{"compound": "barium ditelluride (BaTe2)", "space_group": "I4/mcm", "method": "r2SCAN+rVV10", "theoretical band gap [eV]": 0.7}
{"compound": "TaMoN2", "space_group": "P-6", "system": "+3% uniaxial strain along [11-20]", "method": "PBEsol", "theoretical band gap [eV]": 0.0}
{"compound": "zinc-blende gallium(III) arsenide", "method": "HSE06@PBE", "theoretical band gap [eV]": 1.1, "lab value": "band gap = 1.42 eV (sphalerite, 298 K)"}
{"compound": "TiSi2O6", "space_group": "C222", "system": "in the HfSi2O6 lattice", "method": "optB88-vdW", "theoretical band gap [eV]": 3.5}
{"compound": "WTa2CN2", "space_group": "Pm", "system": "(010) biaxial strain, ε = -1.2%", "method": "PBE", "theoretical band gap [eV]": 0.0}
{"compound": "rock-salt NaCl", "method": "GW (G₀W₀@LDA)", "theoretical band gap [eV]": 8.1, "lab value": "band gap = 8.97 eV"}
{"compound": "tungsten sulfide selenide (WSeS)", "space_group": "P-6m2", "method": "HSE06", "theoretical band gap [eV]": 1.3, "lab value": "WSeS (P3m1): optical gap = 1.9 eV (film, 1 layer, 0 K, photoluminescence)"}
{"compound": "Li2AuGe", "space_group": "F-43m", "method": "r²SCAN", "theoretical band gap [eV]": 0.0}
{"compound": "Co2Mn2B", "space_group": "Ibam", "method": "r²SCAN", "theoretical band gap [eV]": 0.0}
{"compound": "Fe2LiP2", "space_group": "P4mm", "method": "r²SCAN", "theoretical band gap [eV]": 0.0}
{"compound": "Li7AsF4", "space_group": "I4/mmm", "method": "HSE06", "theoretical band gap [eV]": 2.4}
{"compound": "HgCdTe2", "space_group": "P-4m2", "method": "HSE06", "theoretical band gap [eV]": 0.6}
{"compound": "NbNaOBr4", "space_group": "C2", "method": "rev-vdW-DF2", "theoretical band gap [eV]": 1.5}
{"compound": "Ca2Ti3O8", "space_group": "C2/m", "system": "start: r²SCAN", "method": "GW (G₀W₀@r2SCAN)", "theoretical band gap [eV]": 4.8}
{"compound": "MnAlC2", "space_group": "P63/mmc", "method": "r²SCAN", "theoretical band gap [eV]": 0.0}
{"compound": "SnNiK", "space_group": "P4/nmm", "method": "r²SCAN", "theoretical band gap [eV]": 0.0}
{"compound": "sodium tetrathioantimonate (Na3SbS4)", "space_group": "I-43m", "method": "DD-RSH-CAM with spin-orbit coupling", "theoretical band gap [eV]": 4.0}
{"compound": "Sr3YSbTe3", "space_group": "P4/mmm", "method": "r2SCAN+rVV10", "theoretical band gap [eV]": 0.5}
{"compound": "HfZr2Se4S2", "space_group": "C2/m", "method": "HSE06", "theoretical band gap [eV]": 1.1}
{"compound": "zinc-blende AlAs", "space_group": "F-43m", "system": "-3% uniaxial strain along [110]", "method": "revPBE+D3(BJ)", "theoretical band gap [eV]": 1.3, "lab value": "unstrained AlAs (zincblende, F-43m): band gap = 2.15 eV (298 K)"}
{"compound": "Ba2AsO", "space_group": "I4/m", "method": "HSE06", "theoretical band gap [eV]": 1.1}
{"compound": "LaC3N3", "space_group": "P6_3/m", "method": "HSE06", "theoretical band gap [eV]": 6.0}
{"compound": "thallium bismuth disulfide (TlBiS2)", "space_group": "R3m", "method": "r2SCAN+rVV10", "theoretical band gap [eV]": 0.8, "lab value": "TlBiS2 (R-3m): band gap = 0.4 eV"}
{"compound": "VAgNa2Se4", "space_group": "Pc", "method": "HSE06", "theoretical band gap [eV]": 1.1}
{"compound": "TiSiC2", "space_group": "R3m", "system": "+0.75% biaxial strain in the (0001) plane", "method": "HSEsol", "theoretical band gap [eV]": 2.1}
{"compound": "Cs2TlCl3", "space_group": "P-3m1", "method": "HSE06", "theoretical band gap [eV]": 5.1}
{"compound": "vacancy-ordered double perovskite Rb2SnCl6", "space_group": "Fm-3m", "method": "GW (G₀W₀@PBE)", "theoretical band gap [eV]": 5.1, "lab value": "optical gap = 4.42 eV (powder, diffuse reflectance)"}
{"compound": "potassium fluorohafnate (K2HfF6)", "space_group": "Cmcm", "method": "HSE06", "theoretical band gap [eV]": 9.2}
{"compound": "NiRu", "space_group": "P4/mmm", "system": "(110) surface plane, film thickness 7.3 Å", "method": "r²SCAN", "theoretical band gap [eV]": 0.0}
{"compound": "V2AlNaO7", "space_group": "P2_1/c", "method": "r²SCAN", "theoretical band gap [eV]": 3.4}
{"compound": "galena (lead sulphide)", "space_group": "Fm-3m", "method": "HSE06", "theoretical band gap [eV]": 0.8, "lab value": "band gap = 0.4 eV (bulk)"}
{"compound": "CuAu-ordered copper indium disulfide", "method": "HSE06", "theoretical band gap [eV]": 1.2, "lab value": "CuInS2 (chalcopyrite, I-42d): band gap = 1.5 eV (298 K)"}